{"formula": "MgPtCuGa", "sg": "F4̄3m", "xc": "SG4", "remark": "without LO-TO splitting", "highest phonon wavenumber at q = 0 (without LO–TO splitting) [cm^-1]": 301}
{"formula": "stannite copper cadmium germanium selenide", "sg": "I4̄2m", "case": "+1.6% uniaxial strain along [100], other dimensions held", "xc": "DFT-r2SCAN", "remark": "without LO-TO splitting", "highest phonon wavenumber at q = 0 (without LO–TO splitting) [cm^-1]": 257, "measured": "unstrained Cu2CdGeSe4 (Pmn21): highest zone-centre phonon 277 cm⁻¹ (powder, 295 K, micro-Raman)"}